First-principles data

formula & symmetry & case & expt. & functional & remark & result \\
\hline
monoclinic C₅H₃CuN₅O₂ & C2/c & - & - & r2SCAN+rVV10 & - & minimum carbon–hydrogen bond distance d_min 1.08 angstrom; nearest-neighbour N–N distance 1.15 angstrom; minimum carbon–oxygen bond distance d_min 1.24 angstrom; minimum carbon–nitrogen bond distance d_min 1.33 angstrom; minimum copper–nitrogen bond distance d_min 1.96 angstrom \\
monoclinic Mg₃Zn₃S₂Te₃Se & Cm & -2% strain applied along the [010] axis & - & PBEsol & - & min. optical phonon freq. at Γ (imag. as negative) 31.42 1/cm; average ε∞ 6.421; mean long-wavelength refractive index 2.534 \\
hexagonal Ta₂WVP₄ & P6̄m2 & - & - & PBEsol & - & volume per atom 14.5 Å³ per atom \\
hexagonal K₃Sb(0001)/monoclinic Ga₄GeO₈(201̄) & - & - & - & r2SCAN+rVV10 with HSE06 band edges & - & Ev(film) - Ev(substrate) 4.58 eV; Ec(film) - Ec(substrate) 1.20 eV \\
orthorhombic BaAl₄O₇ & Pnma & for T = 600 K & - & r2SCAN & - & frequency at 50% cumulative lattice thermal conductivity 286 1/cm; frequency at 90% cumulative lattice thermal conductivity 614 1/cm \\
USeS & Pnma & - & - & r2SCAN & - & electric field gradient (EFG) Vzz at selenium nuclei -6.00 ×10²¹ V/m²; η of the EFG at Se 0.26; electric field gradient (EFG) Vzz at sulfur nuclei 1.08 ×10²¹ V/m²; η of the EFG at S 0.09; magnitude of CQ(S) 1.81 MHz; highest nuclear quadrupole resonance frequency of sulfur 0.907 MHz \\
rhombohedral Ba₃Y₄O₉ & R3 & - & band gap 5.59 eV (powder, diffuse reflectance) & OFR2 & - & theoretical widest DOS gap near the Fermi level EF 3.515 eV; theoretical occupied-unoccupied gap 3.515 eV \\
orthorhombic Pt₅Sb₂ & Cmcm & 121Sb Mössbauer effect & - & r2SCAN & - & δ(Sb) relative to InSb 0.80 mm/s; Sb quadrupole coupling constant -3.18 mm/s; electric field gradient (EFG) Vzz at antimony nuclei 7.26 ×10²¹ V/m²; η of the EFG at Sb 0.41 \\
amorphous Zn46In39Hf15 oxide & - & - & - & r2SCAN & a learned potential made the glass & zero-frequency dielectric constant 16.367 \\
tetragonal GdSnO & P4/nmm & - & - & HSE06 & - & theoretical band-gap energy 0.00 eV \\
Y2AuGa & P4/mmm & - & - & r2SCAN & - & ΔEf -0.79 eV atom⁻¹ \\
PrZnSn & P63/mmc & - & - & r2SCAN & - & second-order elastic constant C11 141 GPa; second-order elastic constant C12 38.7 GPa; second-order elastic constant C13 43.3 GPa; second-order elastic constant C33 81.9 GPa; second-order elastic constant C44 56.3 GPa \\
tetragonal CaMg₂Si₂ & I4/mmm & - & - & r2SCAN & - & average net Bader charge per Ca atom 1.40 e; average net Bader charge per Mg atom 1.51 e; average net Bader charge per Si atom -2.21 e \\
tetragonal BaMgAsF & P4/nmm & oxygen dopant on an arsenic site & - & r2SCAN with HSE06 band edges & - & ε(1+/0) − Ev 2.02 eV; Ec − ε(1+/0) 0.18 eV \\
hexagonal WS₂(0001) covered by cubic ScPt(111) & - & - & - & r2SCAN+rVV10 & - & shortest interatomic distance across the interface 2.58 angstrom; interfacial dipole -1.61 eV \\
Ti2AlC MAX phase & P63/mmc & Au substituting for Al, 1 in 8 & - & optB88-vdW & - & electronic density of states near the Fermi level (within about 0.4 eV) 0.502 states/eV per atom \\
orthorhombic MgMn₃Se₄ & Pmn2₁ & - & - & r2SCAN+rVV10 & - & maximum phonon frequency 305 1/cm; highest long-wavelength LO phonon frequency ωLO 305 1/cm; DOS-weighted average phonon frequency ωav 161 1/cm; Debye temperature ΘD based on the mean phonon frequency ⟨ω⟩ 310 K; widest phononic band gap 31 1/cm; vibrational zero-point energy 30.0 meV per atom \\
triclinic GeSbF₅ & P1 & - & - & r2SCAN+rVV10 & - & energy separation between the two highest valence bands 0.16 eV \\
tetragonal TiNb₄Al & P4/mmm & spin-orbit: if heavy & - & r2SCAN & - & logarithmic moment ω_log of the Eliashberg spectral function at the r2SCAN level, after any spin-orbit correction 16.0 meV; clean-limit λL (r2SCAN, SOC-corrected where applicable) 59 nm; ξ0 (clean limit, r2SCAN + any SOC correction) 28 nm; superconducting gap variation across the Fermi surface (r2SCAN, SOC-corrected where applicable) 37 %; λ × mean-squared phonon energy from r2SCAN (SOC correction included, if any) 307 meV² \\
trigonal Co₂PaO₆ & P3̄1m & - & - & r2SCAN+U & - & electric field gradient (EFG) Vzz at cobalt nuclei -5.30 ×10²¹ V/m²; η of the EFG at Co 0.21; magnitude of CQ(Co) 53.8 MHz; highest nuclear quadrupole resonance frequency of cobalt 11.5 MHz; electric field gradient (EFG) Vzz at oxygen nuclei -8.04 ×10²¹ V/m²; η of the EFG at O 0.07 \\
Cu3TaTeSe2S & Cm & at 600 K & - & r2SCAN & - & wavenumber below which modes carry 50% of the heat in a polycrystal with 100 nm grains 39 1/cm; wavenumber below which modes carry 90% of the heat in a polycrystal with 100 nm grains 66 1/cm \\
GeSc4STe6 & P-3m1 & - & - & r2SCAN+rVV10 & - & volume per atom 27.8 Å³ per atom \\
tetragonal Cs₃ZnCl₅ & I4/mcm & - & - & r2SCAN+rVV10 & - & second-order elastic constant C11 24.8 GPa; second-order elastic constant C12 10.0 GPa; second-order elastic constant C13 13.6 GPa; second-order elastic constant C33 26.9 GPa; second-order elastic constant C44 13.5 GPa; second-order elastic constant C66 10.6 GPa \\
tetragonal CdSb₂(321) & I4₁22 & - & - & r2SCAN+rVV10 & may be polar & surface energy 0.56 J/m^2 \\
Cs3Ag2PbCl9 & P-3m1 & - & - & r2SCAN+rVV10 & - & net magnetic moment μ 0.00 Bohr magnetons per atom \\
tetragonal NaLiMgSiTe₄ & I4̄ & - & - & the study of doping limits (r2SCAN, against HSE06's band edges) & - & lowest Fermi level attainable by p-type doping, referenced to the VBM 0.67 eV; n-type doping limit below the conduction band minimum 1.15 eV; doping limit (lesser of n-type and p-type) 0.67 eV \\
monoclinic NiS₃O₉ & Cc & - & - & r2SCAN+U & - & ΔEf -1.33 eV atom⁻¹ \\
Se₃₇Ge₃₅As₂₈ glass & - & - & - & r2SCAN+rVV10 & a learned potential made the glass & average BEC of As -0.07 e; average BEC of Ge 1.91 e; average BEC of Se -1.87 e \\
HfSiO4 & I41/amd & B on Si's site next to F on O's site & - & r2SCAN & - & E_bind (isolated defects minus complex) for B_Si⁰ + F_O¹⁺ -> (B_Si–F_O)¹⁺ 1.03 eV; E_bind (isolated defects minus complex) for B_Si¹⁻ + F_O¹⁺ -> (B_Si–F_O)⁰ 1.69 eV \\
monoclinic Sr₂RhIrO₆(001) & C2/m & terminated by half a layer of SrO, with O and Ir beneath & - & r2SCAN & - & E_vac − EF 2.53 eV \\
hexagonal AuGaO₂ & P6₃/mmc & - & - & r2SCAN & - & hole effective mass mh* in the (001) plane 0.49 m₀; mh* (∥ c) 2.4 m₀ \\
orthorhombic Ca₂HfO₄(111) & Pbam & terminated by 2 O, with CaO beneath, from the bulk band edges & - & HSE06 & - & surface ionisation energy 5.93 eV \\